Simulation summary

| compound | symmetry | method | result | lab value |
|---|---|---|---|---|
| monoclinic Rb2CuV2O4(PO4)2 | P21/c, no. 14 | DFT-r2SCAN | vibrational entropy (50 K) 51 J/(mol K); vibrational entropy (100 K) 137 J/(mol K); vibrational entropy (200 K) 287 J/(mol K); vibrational entropy (298 K) 407 J/(mol K); vibrational entropy (600 K) 671 J/(mol K); vibrational entropy (1000 K) 895 J/(mol K) | - |
| MgCo2As2 | Fmmm | PBEsol+DMFT | electronic heat capacity coefficient γ 17.680 mJ/(mol K²) | - |
| cubic Ta15Ru | Pm-3m, no. 221 | PBEsol+DMFT | electronic heat capacity coefficient γ 45.60 mJ/(mol K²) | - |
| tetragonal Sr2PdAu3Bi4 | P-4m2, no. 115 | r2SCAN+rVV10 | energy above hull 80 meV/atom; cohesive energy 3.49 eV/atom; states at Fermi level 0.30 per eV per atom; unenhanced Sommerfeld coefficient 7.2 mJ/(mol K²); density 10.47 g/cm³; formation energy with spin-orbit coupling -0.461 eV/atom | - |
| Pd3Ni2AgIn2 | R3m | PBEsol+DMFT | electronic heat capacity coefficient γ 20.784 mJ/(mol K²) | - |
| Au6Zn | R-3m | DFT-r2SCAN | energy above hull 43 meV/atom; cohesive energy 3.19 eV/atom; states at Fermi level 0.28 per eV per atom; unenhanced Sommerfeld coefficient 4.55 mJ/(mol K²); density 17.27 g/cm³; formation energy with spin-orbit coupling -0.044 eV/atom | - |
| Li2BaMnV2O8 | P-3 | r2SCAN+U | isochoric heat capacity (50 K) 41 J/(mol K); isochoric heat capacity (100 K) 112 J/(mol K); isochoric heat capacity (200 K) 210 J/(mol K); isochoric heat capacity (298 K) 260 J/(mol K); isochoric heat capacity (600 K) 319 J/(mol K); isochoric heat capacity (1000 K) 337 J/(mol K) | - |
| rhombohedral La3Pt7B2 | R-3m, no. 166 | DFT-r2SCAN | energy above hull 70 meV/atom; cohesive energy 6.29 eV/atom; states at Fermi level 0.37 per eV per atom; unenhanced Sommerfeld coefficient 10.6 mJ/(mol K²); density 14.33 g/cm³; formation energy with spin-orbit coupling -0.945 eV/atom | - |
| Mg3HfZr3 | P63/m | DFT-r2SCAN | energy above hull 54 meV/atom; cohesive energy 4.05 eV/atom; states at Fermi level 0.75 per eV per atom; unenhanced Sommerfeld coefficient 12.39 mJ/(mol K²); density 5.54 g/cm³; formation energy with spin-orbit coupling 0.029 eV/atom | - |
| tetragonal YB2C2 | P4/mbm, no. 127 | r2SCAN with the coupling to phonons | Sommerfeld coefficient γ in r2SCAN, with any correction for spin-orbit coupling 3.17 mJ/(mol K²) | Sommerfeld coefficient 3.15 mJ/(mol K²) (below 1.6 K, by heat capacity, on a textured polycrystal) |
| orthorhombic Sc5Bi | Cmmm, no. 65 | DFT-r2SCAN | energy above hull 76 meV/atom; cohesive energy 3.99 eV/atom; states at Fermi level 0.89 per eV per atom; unenhanced Sommerfeld coefficient 12.54 mJ/(mol K²); density 4.93 g/cm³; formation energy with spin-orbit coupling -0.234 eV/atom | - |
| monoclinic Sr6AgZn2 | C2/m, no. 12 | DFT-r2SCAN | energy above hull 49 meV/atom; cohesive energy 1.95 eV/atom; states at Fermi level 0.75 per eV per atom; unenhanced Sommerfeld coefficient 15.93 mJ/(mol K²); density 3.62 g/cm³ | - |